| Formula | Symmetry | observed | Method | Result |
|---|---|---|---|---|
| Co₅Pt₂(311̄) slab | C2/m | - | r2SCAN | vacuum work function 5.0 eV |
| MgNiSn₂ | Cmcm | - | r2SCAN | average Bader volume per Mg atom 7.4 Å³; average Bader volume per Ni atom 19.0 Å³; average Bader volume per Sn atom 26.2 Å³ |
| tetragonal La₂Pd₂O₅ (110)/monoclinic SrGa₄O₇ (100) heterointerface | - | - | r2SCAN+rVV10 with HSE06 band edges | VBM of the film relative to the substrate 1.33 eV; CBM of the film relative to the substrate -0.18 eV |
| InGa₃(BO₃)₄ | R32 | - | G₀W₀@r2SCAN | one-shot GW band gap 5.37 eV |
| NaTlOsCl₆ | C2 | - | r2SCAN+rVV10 | critical temperature for antiferromagnetic order 20 K; mean-field transition temperature T_MF 29 K; Weiss constant θ -29 K; energy span of the magnon dispersion 8.1 meV; spin-wave velocity along the fastest direction 6.4 km/s; slowest magnon speed 2.1 km/s |
| BaSr(O₂)₂ | P4/mmm | - | HSE06 | ΔH_f -1.9 eV/atom |
| niobium arsenide | Pnma | NbAs (I41md): band gap = 0 eV (metallic, no gap) | HSE06 | calculated band gap 0.0 eV |
| RbCO₂N₃ | Pm | - | a calculation of effective masses (r2SCAN on HSE06's structure, without spin-orbit coupling) | energy separation between the CBM and the opposite-spin conduction band edge 0.00 eV; splitting between the lowest and next conduction bands at the conduction band minimum 2.79 eV; closest approach in energy of the top valence band to the next lower band around the VBM 0.17 eV; smallest principal effective mass of holes 3.14 m0; depth of the highest opposite-spin valence state below the valence band maximum 0.00 eV; energy separation between the highest and second-highest valence bands at the VBM k-point 0.35 eV |